Simulation summary

Formula, Symmetry, Case, Functional, Remark, Result, measured
PtS4F, P-1, "Cl substituting for F, 1 in 4", DD-r²SCANH, -, calculated width of the largest electronic gap close to E_F 2.782 eV; calculated energy of the lowest unoccupied state relative to the highest occupied state 2.782 eV, -
tetragonal Ba2CoO7Si2, #113, "Ni dopant on a Co site, site fraction 1/4", vdW-DF2, "doubtful: the run may have ended in a false, metastable or unconverged electronic or spin state", calculated width of the largest electronic gap close to E_F 0.798 eV; calculated energy of the lowest unoccupied state relative to the highest occupied state 0.000 eV, -
3R-gallium selenide, -, "Bi dopant on a Ga site (site 1 of 2), site fraction 1/14", DD-r²SCANH, -, calculated width of the largest electronic gap close to E_F 2.107 eV; calculated energy of the lowest unoccupied state relative to the highest occupied state 2.107 eV, undoped GaSe (R3m): band gap 2.0 eV
LiLa2FeO6, R-3, -, M05-2X, not the ground state, calculated width of the largest electronic gap close to E_F 4.250 eV; calculated energy of the lowest unoccupied state relative to the highest occupied state 4.250 eV; largest atomic spin magnetic moment 3.279 Bohr magnetons, -
Ag2CuPS4, I-4, -, GW (G₀W₀@r²SCAN), -, calculated width of the largest electronic gap close to E_F 2.063 eV; calculated energy of the lowest unoccupied state relative to the highest occupied state 2.063 eV, -
ε-indium monoselenide, -, "Y dopant on an In site (site 1 of 2), with 6.25% yttrium", HSE06+D3, -, calculated width of the largest electronic gap close to E_F 0.915 eV; calculated energy of the lowest unoccupied state relative to the highest occupied state 0.915 eV, "undoped InSe (P-6m2): band gap 1.31 eV (4 K, near-band-edge photoluminescence peak)"
cubic HgKRbTe, #216, "Ba dopant on a K site, site fraction 1/8", DD-r²SCANH, -, calculated width of the largest electronic gap close to E_F 2.330 eV; largest atomic spin magnetic moment 0.014 Bohr magnetons, -
cubic lithium oxide, #225, "Sn dopant on a Li site, with 6.25% tin", SCAN+rVV10, -, calculated width of the largest electronic gap close to E_F 0.922 eV; calculated energy of the lowest unoccupied state relative to the highest occupied state 0.454 eV, undoped Li2O (Fm-3m): optical gap 6.6 eV (optical absorption)
trigonal O6Ru2Sr, #162, "Cl dopant on an O site, site fraction 1/18", HSE, doubtful, calculated width of the largest electronic gap close to E_F 1.041 eV; calculated energy of the lowest unoccupied state relative to the highest occupied state 1.041 eV, "undoped O6Ru2Sr (P-31m): band gap 0.4 eV (single crystal, 10 K, Ru L3 RIXS)"
In6AlSb7, I-4m2, "Ga substituting for In (site 1 of 3), 1 in 12", B3LYP, -, calculated width of the largest electronic gap close to E_F 0.609 eV; calculated energy of the lowest unoccupied state relative to the highest occupied state 0.609 eV, -
Cd7STe6, R3m, "neutral Te vacancy (site 5 of 6), 42-atom cell", TM, -, calculated width of the largest electronic gap close to E_F 0.888 eV; calculated energy of the lowest unoccupied state relative to the highest occupied state 0.888 eV, -
tetragonal O5TaV, #85, "Mo dopant on a Ta site, site fraction 1/4", HSE, -, calculated width of the largest electronic gap close to E_F 1.674 eV; calculated energy of the lowest unoccupied state relative to the highest occupied state 1.103 eV; total spin moment m_s of the cell 0.998 Bohr magnetons; largest atomic spin magnetic moment 0.677 Bohr magnetons, -